Simulation summary

With PBE, we obtain for β-Li$_{5}$AlO$_{4}$ a mass density of 2.20 g/cm3, a formation energy with respect to competing phases of -24 meV atom⁻¹ and a cohesive energy of 4.61 eV atom⁻¹. Measurements on Li5AlO4 (phase not stated) find a density of 2.22 g/cm³.

With PBE, we obtain for YTe (space group P-6m2) a cell volume per atom of 29.6 A^3/atom. When YTe (Fm-3m) is measured, the volume is 28.30 Å³/atom (diffraction).